Simulation summary

Compound	Symmetry	Functional	Result	experiment
orthorhombic barium tellurate	Pbcn	r²SCAN	volume 17.2 Å³/atom	BaTeO4 (P21/c): volume = 16.71 Å³/atom (295 K, diffraction)
hexagonal Ti₄CuInN₂	P6̄m2	r²SCAN	field gradient Vzz (Cu) -6.74 ×10²¹ V/m²; field gradient's asymmetry (Cu) 0.00; quadrupole coupling size (Cu) 35.8 MHz; highest NQR line (Cu) 17.9 MHz; field gradient Vzz (In) -20.9 ×10²¹ V/m²; field gradient's asymmetry (In) 0.00	-